Simulation summary

As1 Co2 in No. 189 by r²SCAN => volume 12.1 Å³ per atom; vs experiment: volume 12.40 Å³/atom (diffraction)
In1 Li1 Te2 in No. 164 by r²SCAN => volume 27.4 Å³ per atom
Br1 Cl2 Y2 in No. 12 by r²SCAN+rVV10 => volume 26.6 Å³ per atom
B1 N1 in No. 6, non-spin-polarized by HSE => volume 9.4 Å³ per atom; vs experiment: B1 N1 (F-43m): volume 5.91 Å³/atom (diffraction)
Al1 Be1 In1 Se4 in No. 82 by DFT-LDA => volume 23.0 Å³ per atom
NiTe in I4/m by r²SCAN+SOC => volume 20.0 Å³ per atom; vs experiment: NiTe (P63/mmc): volume 18.15 Å³/atom (diffraction)
spessartine (Mn3Al2Si3O12) by HSEsol => volume 9.6 Å³ per atom; vs experiment: volume 9.78 Å³/atom (156 K, diffraction)
N4 Sc4 Ta1 in No. 156 by r²SCAN => volume 12.3 Å³ per atom
Fr2NbBr4Cl2 in I4/mmm by r²SCAN+rVV10 => volume 34.1 Å³ per atom
Al1 Ba2 Ge2 Sr1 in No. 72 by r²SCAN => volume 33.3 Å³ per atom
Ca12 Mg1 Sr6 in No. 148 by r²SCAN => volume 47.0 Å³ per atom
Cs1 Ga3 Pd4 in No. 123 by r²SCAN+rVV10 => volume 21.5 Å³ per atom
Ag1 Bi1 Pd14 in No. 123 by r²SCAN => volume 15.6 Å³ per atom
LiMgIn in P63/mmc by r²SCAN => volume 20.3 Å³ per atom
In1 N5 Ti4 in No. 166 by r²SCAN => volume 11.0 Å³ per atom
Ag5 Ga3 in No. 25 by r²SCAN => volume 17.0 Å³ per atom
Ca2 Ge1 S3 in No. 164 by HSE => volume 22.3 Å³ per atom
BaAu2(SO4)4 in C2/m by r²SCAN => volume 16.5 Å³ per atom